Q: What does PBE0 give for the N–Si complex (NO–SiGe) in rutile germanium oxide (space group #136)?
A: The binding energy (positive if they attract) (N_O(0) + Si_Ge(0) → N_O–Si_Ge(0)) is 0.07 eV and the binding energy (positive if they attract) (N_O(-1) + Si_Ge(0) → N_O–Si_Ge(-1)) is -0.13 eV.

Q: What does r²SCAN give for orthorhombic Sc₂Se (space group #62)?
A: The formation energy is -1.20 eV/atom.

Q: What does r²SCAN give for tetragonal ordered LaNiSn₀.₅Si₀.₅As (space group #99) (biaxially strained by -0.5% in the (001) plane)?
A: The volume is 21.6 Å³/atom.

Task: estimate the r2SCAN + SOC result for hole-type charge carriers in beta-sodium disulphide.
Answer: Seebeck coefficient at 900 K (doping 1e+18 per cm³) 813 μV/K, Seebeck coefficient at 900 K (doping 1e+19 per cm³) 615 μV/K, Seebeck coefficient at 900 K (doping 1e+20 per cm³) 417 μV/K and Seebeck coefficient at 900 K (doping 1e+21 per cm³) 221 μV/K

Task: estimate the r2SCAN+rVV10 result for monoclinic RbCuIrCl₆ (space group #5).
Answer: electrons per atom (filled shells, Rb 4p) 6.0, band centre from the valence band top (filled shells, Rb 4p) -10.09 eV, electrons per atom (filled shells, Cu 3d) 9.4, band centre from the valence band top (filled shells, Cu 3d) -2.38 eV, electrons per atom (filled shells, Ir 5d) 7.4 and band centre from the valence band top (filled shells, Ir 5d) -2.40 eV

Task: estimate the r²SCAN result for tetragonal ordered Cd₀.₅Zn₀.₅GeAs₂ (space group #82).
Answer: density 5.41 g/cm³, energy above competing phases 10 meV/atom and cohesive energy 2.89 eV/atom

Task: estimate the r²SCAN result for tetragonal HfCuSi (space group #139).
Answer: interband ε2 (3 eV) 15 and interband ε2 (5 eV) 9.6

Task: estimate the LDA (VWN) result for rhombohedral ZnSiS₃ (space group #148).
Answer: calculated band gap 1.64 eV

Q: What does rev-vdW-DF2 give for hexagonal RhPb (space group #191)?
A: The volume is 21.2 Å³/atom.
In experiments on RhPb (P6/mmm), the volume is 20.61 Å³/atom (diffraction).

Task: estimate the PBEsol result for a (112)-oriented surface of tetragonal Ir₃Si (space group #140).
Answer: work function 5.13 eV

Q: What does r2SCAN+rVV10 give for monoclinic Na₃Pb₂PaTe₆ (space group #12)?
A: The mean Bader basin volume (Na) is 10.3 Å³, the mean Bader basin volume (Pb) is 27.2 Å³, the mean Bader basin volume (Pa) is 22.4 Å³ and the mean Bader basin volume (Te) is 47.4 Å³.

Q: What does r²SCAN give for La2PdAl (space group P4/mmm)?
A: The mean Bader charge (La) is 1.23 e, the mean Bader charge (Pd) is -1.39 e and the mean Bader charge (Al) is -1.07 e.